First-principles data

4H-Ag, (0001) surface, t_film = 4.7 Å | revPBE (remark: doubtful: it includes the strain energy of another functional's geometry) | surface energy γ 0.55 J/m2 [measured: Ag (Fm-3m): mean surface energy = 1.14 J/m² (crystal-vapour)]
matlockite (PbFCl) (P4/nmm) | DFT-LDA | average volume per atom 19.3 Å^3/atom [measured: volume = 20.40 Å³/atom (diffraction)]